* CdCu2O4 (#141), CB electrons: r²SCAN with spin–orbit coupling (remark: The undoped crystal's own electrons and holes change the coefficient by 10 μV/K or more up to 10¹⁸ per cm³ at 600 K and up to 10¹⁹ at 900 K, and the second set's often at heavier doping and lower temperature too. Those values hang on the gap, and on giving electrons and holes the same relaxation time. r2SCAN usually makes a gap too narrow. HSE06 gives these bands a gap of 2.40 eV) Seebeck coefficient at 300 K and a carrier concentration of 1e+18 cm⁻³ -682 μV K⁻¹, Seebeck coefficient at 300 K and a carrier concentration of 1e+19 cm⁻³ -483 μV K⁻¹, Seebeck coefficient at 300 K and a carrier concentration of 1e+20 cm⁻³ -285 μV K⁻¹, Seebeck coefficient at 300 K and a carrier concentration of 1e+21 cm⁻³ -99 μV K⁻¹
* AgAu4Cu2Sn5 (#156), neutral V(Sn) defect (site 2 of 5), 36-atom simulation cell: r2SCAN meta-GGA DOS within ~0.4 eV of E_F 0.365 states/eV per atom
* Li2S2ScSe2Tl (#1), uniaxially strained by -0.75% along [010]: GW (G0W0 from r²SCAN) calculated band-gap energy 3.1 eV
* CrS2Tl (#11): r2SCAN meta-GGA m_e* 0.43 m₀
* Tl2CeBr6 (R-3): HSE06 hybrid DFT calculated band-gap energy 2.4 eV
* Fe4Ni (#69): r2SCAN meta-GGA orbital-resolved DOS at E_F for Fe 3d (eV⁻¹ per Fe atom) 0.63, orbital-resolved DOS at E_F for Ni 3d (eV⁻¹ per Ni atom) 0.82
* BaPd5Ga2 (Immm): r2SCAN meta-GGA EFG V_zz (Ba) 7.01 ×10²¹ V/m², Ba-site field-gradient asymmetry parameter 0.09, magnitude of the Ba quadrupole coupling constant 40.0 MHz, max. NQR freq. (Ba) 20.0 MHz, EFG V_zz (Ga) -4.42 ×10²¹ V/m², Ga-site field-gradient asymmetry parameter 0.84
* AlSiW2 (#99): r2SCAN meta-GGA orbital-resolved DOS at E_F for W 5d (eV⁻¹ per W atom) 0.41, orbital-resolved DOS at E_F for Al 3p (eV⁻¹ per Al atom) 0.065, orbital-resolved DOS at E_F for Si 3p (eV⁻¹ per Si atom) 0.056
* AuHfZr4 (#123): HSE06 hybrid DFT lowest ω_opt(Γ) (< 0 if imaginary) 58.04 1/cm
* ZrCu7Ga5 (Imm2): r2SCAN meta-GGA ΔH_f -0.2 eV atom⁻¹
* Pd2Si4VZr (#47): DFT (PBEsol) atomic volume 14 Å3/atom
* Au2CaMg (#166): r2SCAN meta-GGA Re(ε) at 633 nm -9.1, optical dielectric constant (imaginary part, 633 nm) 12
* BeIr2Ru2Si2 (#62): DFT (PBEsol) bulk modulus B_0 278 GPa
* YZnPO (R-3m), at 300 K: r2SCAN meta-GGA percentage ratio of third-order to harmonic forces under classical thermal sampling 18, 4ph percentage of the scattering rate of heat-carrying modes 7, 100 × κ_C/(κ_P + κ_C) 2
* AgF6LaZn (#102): r2SCAN meta-GGA splitting of the top two valence bands 0.00 eV
* BaZnMnF6 (P312), (10-10) surface, ending in 2 F over Zn, from the bulk band edges: HSE06 hybrid DFT conduction band minimum below the vacuum level 2.1 eV
* TaMoN on Si(001): r2SCAN meta-GGA interfacial energy 0.74 J/m²
* AgAuIn2 (P4/mmm), at 10 GPa: DFT-LDA atomic volume 18 Å3/atom
* Li2Na2O4Zr (#12): r2SCAN meta-GGA calculated direct band gap 4.05 eV
* Sc5Co2Ge (I4/mcm): r2SCAN meta-GGA orbital-resolved DOS at E_F for Sc 3d (eV⁻¹ per Sc atom) 0.79, orbital-resolved DOS at E_F for Co 3d (eV⁻¹ per Co atom) 0.52, orbital-resolved DOS at E_F for Ge 4s (eV⁻¹ per Ge atom) 0.014, orbital-resolved DOS at E_F for Ge 4p (eV⁻¹ per Ge atom) 0.15
* Sc5Se4S (Immm): r2SCAN meta-GGA elastic tensor component C44 29.2 GPa, elastic tensor component C55 90.8 GPa, elastic tensor component C66 29.7 GPa
* MoS3SeTi (#156): HSE06+D3(BJ) ΔH_f -1.2 eV atom⁻¹
* S6Sn2SrU (#146): r²SCAN shifted to the HSE06 gap with spin–orbit coupling n_⊥c (λ = 589 nm) 2.76, n (E ∥ c, λ = 589 nm) 2.94
* ordered Ga0.25Al0.75N (#156), uniaxial strain ∥ [0001]: +1.5%, transverse dimensions constant: DSH calculated band-gap energy 5.2 eV; vs measured: Ga0.25Al0.75N (alloy, P63mc): band gap 5.2 eV (film, doped, 295 K, photoluminescence)